Calculated properties

- Sr2Bi2O7 (space group Imma), interstitial Sr, in equilibrium with the phases into which the crystal would decompose: r²SCAN with HSE06 band edges (remark: further charges may be stable) energy of formation for net charge 0 with the electron chemical potential at the VBM 3.20 eV
- famatinite-type AsCu3Se4: r²SCAN per cent change in a-axis length for a unit-cell volume change of 1 per cent 0.33, Δc/c (%) per 1% ΔV/V 0.34
- Ba2UZrO6 (space group C2/m): r²SCAN+U energy above the ground-state hull 10 meV atom⁻¹, ρ_calc 7.23 g/cm3
- Ba2SeS (space group R3m): r²SCAN+rVV10 EFG tensor eigenvalue Vzz for Se 0.86 ×10²¹ V/m², EFG asymmetry (Se) 0.00, EFG tensor eigenvalue Vzz for S -0.62 ×10²¹ V/m², EFG asymmetry (S) 0.00, magnitude of CQ(S) 1.03 MHz, highest pure quadrupole resonance frequency of sulfur 0.517 MHz
- rhombohedral lanthanum lutetium oxide (space group R-3c, rhombohedral): r²SCAN shifted to the HSE06 gap long-wavelength refractive index 2.01, high-frequency dielectric constant ε∞ 4.05, refractive index n (λ = 589 nm) 2.05, birefringence in the long-wavelength limit 0.100, birefringence (λ = 589 nm) 0.106, Abbe number 42
- monoclinic Mn8ScZr3 (space group Cm, monoclinic): r²SCAN Fermi-level DOS projected onto Sc 3d orbitals (per eV per Sc atom) 0.71, Fermi-level DOS projected onto Zr 4d orbitals (per eV per Zr atom) 0.78, Fermi-level DOS projected onto Mn 3d orbitals (per eV per Mn atom) 0.46
- Zn2TiO4 (space group P4322), Mn substituting for Zn (4-fold site), 1 in 8: PBEsol+U total magnetization of the cell 5 Bohr magnetons, largest local magnetic moment (spin contribution) 4.573 Bohr magnetons
- tetragonal Fe2Hf3Ir (space group P4/mmm, tetragonal): r²SCAN ΔEf -0.45 eV/atom
- rhombohedral silver tantalate (space group R-3c, rhombohedral), interstitial Ag, equilibrated with the crystal's decomposition phases: r²SCAN with HSE06 band edges energy of formation for net charge +1 with the electron chemical potential at the VBM 1.66 eV, energy of formation for net charge -1 with the electron chemical potential at the VBM 8.41 eV
- orthorhombic Co2CuSe3 (space group Pnma, orthorhombic): r²SCAN+rVV10 cell volume per atom 20.0 Å^3/atom
- AgAuBr2Cl2 (space group P-1): rVV10 theoretical E_gap 0.24 eV
- orthorhombic FO7Sb3 (space group Cmmm, orthorhombic): r²SCAN Sb 5s orbital occupancy per atom 0.6, centre of gravity of the occupied Sb 5s states with respect to the top of the valence band -9.12 eV, Sb 5p orbital occupancy per atom 1.0, centre of gravity of the occupied Sb 5p states with respect to the top of the valence band -5.49 eV, O 2p orbital occupancy per atom 5.1, centre of gravity of the occupied O 2p states with respect to the top of the valence band -2.82 eV
- Ti2Nb2C3 (space group P-1), neutral Ti-on-Nb antisite, 28-atom cell, from the pure elements: r²SCAN defect formation energy -0.43 eV
- monoclinic Cs2HHgO (space group P21/m, monoclinic): r²SCAN+rVV10 magnitude of CQ(H) 0.292 MHz, highest pure quadrupole resonance frequency of hydrogen 0.219 MHz
- Zr2PdH2 (space group I4/mmm): r²SCAN ρλ along the worst axis 9.61 ×10⁻¹⁶ Ω m²
- tetragonal PtRu2Y5 (space group I4/mcm, tetragonal): r²SCAN Fermi-level DOS projected onto Y 4d orbitals (per eV per Y atom) 0.75, Fermi-level DOS projected onto Ru 4d orbitals (per eV per Ru atom) 0.48, Fermi-level DOS projected onto Pt 5d orbitals (per eV per Pt atom) 0.11
- SnB2O3F2 (space group P31m), interstitial O, in the growth that favours it most: r²SCAN+rVV10 with HSE06 band edges (remark: further charges may be stable) energy of formation for net charge -1 with the electron chemical potential at the VBM 5.14 eV
- Sr2MgBi2 (space group Cmc21): PET-MAD-S 1.6 (machine-learned potential) lowest Γ-point phonon frequency excluding acoustic modes (imaginary reported as negative) 46.64 cm-1, mean phonon thermal conductivity κph at a temperature of 300 K 1.234 W m⁻¹ K⁻¹, κl,avg (300 K, no isotope scattering) 1.241 W m⁻¹ K⁻¹
- cubic NiO6Sr2Ti (space group Fm-3m, cubic): r²SCAN+U ΔEf -2.60 eV/atom
- I4/mcm W2B(001) on I4/mmm K2MgH4(001): r²SCAN+rVV10 with HSE06 band edges (remark: this method failed a lab check: a barrier's change between two metals on one substrate) n-type Schottky barrier 1.23 eV, p-type Schottky barrier 3.37 eV
- V3MoCr2 (space group P4/mmm): r²SCAN K0 153 GPa
- monoclinic BaGa4O7 (space group C2/c, monoclinic): r²SCAN electron effective mass m* 0.38 m₀
- 1T-platinum diselenide (space group P-3m1, trigonal): rev-vdW-DF2 cell volume per atom 20.6 Å^3/atom [lab value: volume = 20.18 Å³/atom (diffraction)]
- rhombohedral BaC2F2O6Pb2 (space group R-3m, rhombohedral): r²SCAN+rVV10 Ba c-axis RMS displacement at 298 K 0.089 Å, u_rms,⊥c(Ba, 298 K) 0.137 Å, Pb c-axis RMS displacement at 298 K 0.098 Å, u_rms,⊥c(Pb, 298 K) 0.097 Å, C c-axis RMS displacement at 298 K 0.111 Å, u_rms,⊥c(C, 298 K) 0.084 Å